Computed values

## Li2PtIrTe4 (P-3m1)
r²SCAN results
B_0: 47 GPa

## zincblende CdS (F-43m, no. 216)
LDA results
B_0: 68 GPa
measured: CdS (hexagonal, P63mc): bulk modulus 59 GPa (293 K, polycrystal average from single-crystal data)

## Be3Cu2S5 (I-4m2, no. 119)
GGA-PBE results
B_0: 88 GPa

## FeCo3 (P4/mmm)
r²SCAN results
B_0: 199 GPa

## VMoSeS3 (P3m1)
r2SCAN+rVV10 results
B_0: 52 GPa

## ZrSiO4 (I41/amd)
LDA results
B_0: 236 GPa
measured: bulk modulus 233.3 GPa (zircon, 293 K, resonant ultrasound spectroscopy)

## AuCuIn2 (P-3m1, no. 164)
PET-MAD-S 1.6 (machine-learned potential) results
B_0: 77 GPa

## Al3Au4Ga5 (P-43m, no. 215)
PET-OMAD-S (machine-learned potential) results
B_0: 92 GPa

## zinc-blende GaAs (F-43m), at 8 GPa
GGA-PBEsol results
B_0: 105 GPa
measured: GaAs (cubic, F-43m) at ambient pressure: bulk modulus 75 GPa

## Al5MoTiW (P4/mmm, no. 123)
PET-OMat-S (machine-learned potential) results
B_0: 135 GPa

## Sr (Fm-3m, no. 225)
GGA-PBEsol results
B_0: 13 GPa
measured: bulk modulus 12.1 GPa

## AlN4Sc3 (I4/mmm, no. 139), biaxially strained by -0.5% in the (001) plane
GGA-PBEsol results
B_0: 226 GPa

## NV (P63mc, no. 186)
PET-MAD-S 1.6 (machine-learned potential) results
B_0: 226 GPa
measured: NV (Fm-3m): bulk modulus 268 GPa (single crystal, film, Voigt-Reuss-Hill average of measured single-crystal elastic constants)

## CSi (P3m1, no. 156), biaxially strained by +1.5% in the (0001) plane
GGA-PBEsol results
B_0: 186 GPa
measured: unstrained CSi (phase not stated): bulk modulus 213 GPa (ceramic of density 3.12 g/cm3)

## CaCd2P2 (P-3m1, no. 164)
PET-OMAD-S (machine-learned potential) results
B_0: 61 GPa

## Nb3ZrN4 (P-6m2)
GGA-PBEsol results
B_0: 320 GPa

## perovskite-type BRh3Y (Pm-3m, no. 221)
PET-OMAD-S (machine-learned potential) results
B_0: 187 GPa

## In3Sn (I4/mmm, no. 139)
PET-OMat-S (machine-learned potential) results
B_0: 38 GPa

## SnYZr (Pnma, no. 62), non-spin-polarized
r²SCAN results
B_0: 79 GPa

## TiMn (Pm-3m)
r²SCAN results
B_0: 75 GPa

## LiPd2Sn (Fm-3m, no. 225)
LDA results
B_0: 139 GPa

## AuHgI3 (I-42d, no. 122), non-spin-polarized
r2SCAN+rVV10 results
B_0: 12 GPa

## BInPSb (R3m, no. 160), biaxially strained by +1.5% in the (0001) plane
GGA-PBEsol results
B_0: 69 GPa

## InCu2Sb (P-6m2)
PET-MAD-S 1.6 (machine-learned potential) results
B_0: 83 GPa

## t-LaO4V
PET-OMAD-S (machine-learned potential) results
B_0: 60 GPa
measured: LaO4V (I41/amd): bulk modulus 93 GPa (nanostructure, high-pressure XRD)

## C4Hf3Ta (Pm-3m, no. 221)
r²SCAN results
B_0: 269 GPa

## Pt2VW (I-4m2, no. 119), non-spin-polarized
r²SCAN results
B_0: 281 GPa

## AlB2-type LuB2 (P6/mmm)
PET-OMAD-S (machine-learned potential) results
B_0: 178 GPa

## InSb, at a pressure of 2 GPa
GGA-PBEsol results
B_0: 52 GPa
measured: InSb (F-43m) at ambient pressure: bulk modulus 46.9 GPa (298 K, adiabatic)

## Pt4CuAl3 (Cmmm)
GGA-PBE results
B_0: 193 GPa

## hexagonal Ho2O3
r²SCAN results
B_0: 161 GPa
measured: Ho2O3 (Ia-3): bulk modulus 155 GPa (powder, equation of state)

## cristobalite-like BO4P, biaxially strained by +1.5% in the (001) plane
GGA-PBEsol results
B_0: 54 GPa
measured: BO4P (I-4): bulk modulus 56 GPa (powder, high-pressure X-ray diffraction)